Simulation summary

compound & symmetry & method & lattice thermal conductivity along a at 300 K by the Boltzmann equation in HSE06 [W/(m K)] & lattice thermal conductivity along b at 300 K by the Boltzmann equation in HSE06 [W/(m K)] & lattice thermal conductivity along c at 300 K by the Boltzmann equation in HSE06 [W/(m K)] & free path beyond which half of the heat is carried at 300 K by the Boltzmann equation in HSE06 [nm] & mean lattice thermal conductivity with one isotope of each element at 300 K by the Boltzmann equation in HSE06 [W/(m K)] & share of the heat-carrying phonons' scattering that is by four-phonon collisions at 300 K by the Boltzmann equation in HSE06 [%] & expt. \\
\hline
alpha-PbO2-type GeO2 & Pbcn & HSE & 29.40 & 24.73 & 30.65 & 73.4 & 29.33 & 1.7 & GeO2 (P42/mnm): thermal conductivity 52.9 W/(m K) (film, 1100 nm, along c, 300 K, time-domain thermoreflectance) \\
Mo5TeO16 & Pma2 & HSE & 2.05 & 2.10 & 1.89 & 4.1 & 2.04 & 17.3 & - \\